Compound; Space group; Case; Theory; Remark; Result; observed
Fe8 Ga1 Ge2; No. 71; -; PBEsol; doubtful: it relaxed to a cell whose proportions differ from the given one's by over 8%; "density of states within about 0.4 eV of the Fermi level 0.821 states/eV per atom; spin polarisation near the Fermi level -48.15 %; shear modulus (Hill average) 63.47 GPa; Young's modulus (Hill average) 170.2 GPa; largest spin moment on one atom 2.338 μB; Poisson's ratio (Hill average) 0.341"; -
pyrite-type MnS2; -; -; rVV10; -; "elastic constant C33 321 GPa; elastic constant C44 74.6 GPa; elastic constant C66 74.6 GPa"; -
Cl4 K1 V1; No. 82; -; HSE06; -; sizes of the largest moments within atomic spheres (V) 1.66 μB; -
Cu1 Ga1 Mg2 Se4; No. 121; -; r2SCAN; -; "electron mass (in the ab plane) 0.18 m_e; electron mass (along c) 0.19 m_e"; -
Ag1 Cu5 Pd2; No. 139; -; r2SCAN; -; "plasma frequency 6.81 eV; rms Fermi velocity 8.62 ×10⁵ m/s; resistivity times mean free path 9.80 ×10⁻¹⁶ Ω m²; lowest plasma frequency 6.66 eV; highest plasma frequency 7.10 eV; resistivity times mean free path along best axis 9.11 ×10⁻¹⁶ Ω m²"; -
CsHgF4; C2/c; -; r2SCAN; -; "electron mass (along c) 3.3 m_e; electron mass (along b) 5.4 m_e"; -
S6 Se4 Sn3 V2; No. 156; +3% [11-20] uniaxial strain; rev-vdW-DF2; -; "spin polarisation near the Fermi level 68.12 %; largest spin moment on one atom 1.243 μB; energy relative to the unstrained cell 5.105 meV/atom; uniaxial stress, positive in tension 2.354 GPa"; -
Cu2ZnGeSe4; Pmn21; +1.6% biaxial strain in the (100) plane, other dimensions held; r2SCAN; doubtful: the gap is so narrow that the bands may be crossed or inverted; computed band gap 0.1 eV; unstrained Cu2ZnGeSe4 (phase not stated): band gap = 1.6 eV (direct)
Al1 Cr7 Ta3 V1; No. 156; -; r2SCAN; -; "absorption of a small sphere in water (400 to 700 nm) 8.6 μm²/μm³; absorption of a small sphere in water (700 to 1350 nm) 3.2 μm²/μm³"; -
CuGaSeS; I212121; -; r2SCAN; -; "highest phonon frequency 354 cm-1; highest longitudinal phonon frequency at gamma 354 cm-1; mean phonon frequency 185 cm-1; Debye temperature of the mean phonon frequency 355 K; widest phonon gap 19 cm-1; zero point energy 34.4 meV/atom"; -
hexagonal ReB2; -; -; vdW-DF-cx; -; "elastic constant C33 1030 GPa; elastic constant C44 268 GPa; elastic constant C66 241 GPa"; C33 = 1023 GPa (hexagonal ReB2 type, 295 K, resonant ultrasound spectroscopy), C44 = 269 GPa (hexagonal ReB2 type, 295 K, resonant ultrasound spectroscopy), C66 = 241 GPa (hexagonal ReB2 type, 295 K, resonant ultrasound spectroscopy)
As3 Ga3 In2 Sb2; No. 160; at the lattice parameters of In2Ga3P3Sb2; r2SCAN; without LO-TO splitting; highest zone-center phonon 273 cm-1; -
(100)-oriented Cl5 Fr2 Mo1 O1 surface; No. 107; film thickness 14.5 Å; r2SCAN; -; surface electron affinity 4.5 eV; -
(0001)-oriented La4 O12 Ti3 surface; No. 148; -; HSE06, as a correction to r2SCAN+rVV10; -; "surface ionisation energy by HSE06 6.15 eV; surface electron affinity by HSE06 1.59 eV"; -
Ag1 O6 W1 Zn2; No. 12; -; r2SCAN; -; "Neel temperature 13 K; mean field temperature 33 K; Curie Weiss temperature -34 K"; -
Pb4(CO3)Cl6·H2O; No. 11; -; HSE06; -; "electronic permittivity 4.25; refractive index 2.06; birefringence 0.073; reflectance below the gap 0.120; electronic polarisability 39.2 Å³ per formula unit"; -
Bi1 Sb1 Sc2 Te6; No. 6; -; r2SCAN+rVV10; doubtful: it includes the strain energy of another functional's geometry; formation energy -0.8 eV/atom; -
Co2 Ir5 Rh4; No. 12; -; r2SCAN; -; computed band gap with spin-orbit coupling 0.00 eV; -
NaHoSe2; R-3m; electrons; HSE06; -; "Seebeck coefficient at 900 K (doping 1e+18 per cm³) -666 μV/K; Seebeck coefficient at 900 K (doping 1e+19 per cm³) -468 μV/K; Seebeck coefficient at 900 K (doping 1e+20 per cm³) -274 μV/K; Seebeck coefficient at 900 K (doping 1e+21 per cm³) -110 μV/K"; -
B1 N1 Pd1 Sr1; No. 129; -; r2SCAN; -; "absorption of a small sphere in water (400 to 700 nm) 15 μm²/μm³; absorption of a small sphere in water (700 to 1350 nm) 7.7 μm²/μm³"; -
Bi1 In1 O6 Sb1; No. 102; -; r2SCAN; -; "quadrupole coupling size (In) 127 MHz; highest NQR line (In) 21.1 MHz; field gradient Vzz (Sb) 5.85 ×10²¹ V/m²; field gradient's asymmetry (Sb) 0.69; quadrupole coupling size (Sb) 76.8 MHz; highest NQR line (Sb) 21.4 MHz"; -
Cu2 Hf1 In2 Rh2 Zr1; No. 115; -; r2SCAN; -; "states at the Fermi level per eV per atom of its element (Hf 5d) 0.99; states at the Fermi level per eV per atom of its element (Zr 4d) 1.15; states at the Fermi level per eV per atom of its element (Rh 4d) 0.49; states at the Fermi level per eV per atom of its element (Cu 3d) 0.22; states at the Fermi level per eV per atom of its element (In 5s) 0.026; states at the Fermi level per eV per atom of its element (In 5p) 0.42"; -
Ge1 Hg2 S4; No. 121; -; r2SCAN+rVV10; -; distance to the next valence band 0.00 eV; -
Cd2 Ge1 P4 Si1; No. 82; -; HSE06+D3; -; "computed least direct gap 2.00 eV; computed band gap with spin-orbit coupling 1.99 eV; density 4.43 g/cm³; energy above competing phases 0 meV/atom"; -